We ran PBEsol on LaC₂ [No. 139] (in the unit cell of EuC₂) and found that its wavenumber of the lowest-lying optical phonon at the Brillouin zone centre (negative if imaginary) is 314.6 cm⁻¹.
When Ac₂SI₂ [No. 166] is calculated with r²SCAN+rVV10, the formation energy per atom is -1.93 eV atom⁻¹.
When Cd₂Zn₂SeTe₃ [No. 25] is calculated with Stillinger-Weber (force field), the wavenumber of the lowest-lying optical phonon at the Brillouin zone centre (negative if imaginary) is 55.82 cm⁻¹.
We ran r2SCAN on Sr8Mg2Zn [C2/m] and found that its formation energy per atom is -0.01 eV atom⁻¹.
When SrCa₃Zn₈ [No. 160] is calculated with r2SCAN, the bare intraband plasma frequency ħω_p is 5.43 eV, the lowest-energy plasmon is 11.37 eV, the localized surface plasmon resonance quality factor −ε1/ε2 at 633 nm is 2.0, the opaque-surface solar absorptance α_sol is 24 %, the luminous transmittance of a 10 nm thick film is 37 % and the energy width ΔE of the hyperbolic window is 0.00 eV.
When Li₂PtIn [No. 194] is calculated with r2SCAN, the magnetization M is 0.00 Bohr magnetons per atom.
We ran r2SCAN on Ta2V3C4 [C2/m] and found that its atomic volume is 10.6 Å³ per atom.
We ran HSE06 on Ta₂Sn₃S₃Se₇ [No. 156] and found that its theoretical VBM–CBM gap is 0.00 eV.
When Fe₈Ti₃O₁₈ [No. 8] is calculated with r²SCAN+U, the elastic shear modulus is 43 GPa and the E is 113 GPa.
When Na₃Sc₃CrO₈ [No. 166] is calculated with r²SCAN+U shifted to the HSE06 gap, the refractive index at 589 nm (E ⊥ c) is 2.01 and the nc(589 nm) is 1.84.
When IrAl₆Ge₂ [No. 189] is calculated with r2SCAN, the electron occupation of the 5d subshell per iridium atom is 8.2, the occupied Ir 5d band center relative to the Fermi level is -4.00 eV, the electron occupation of the 3p subshell per aluminum atom is 1.9, the occupied Al 3p band center relative to the Fermi level is -4.92 eV, the electron occupation of the 4s subshell per germanium atom is 1.3 and the occupied Ge 4s band center relative to the Fermi level is -8.97 eV.
We ran HSE06 on Fe2P-type Pd₂Si (+0.75% uniaxial deformation along [112̄0]) and found that its atomic volume is 14.0 Å³ per atom. Experiment gives unstrained Pd2Si (P-62m) a volume of 13.94 Å³/atom (diffraction).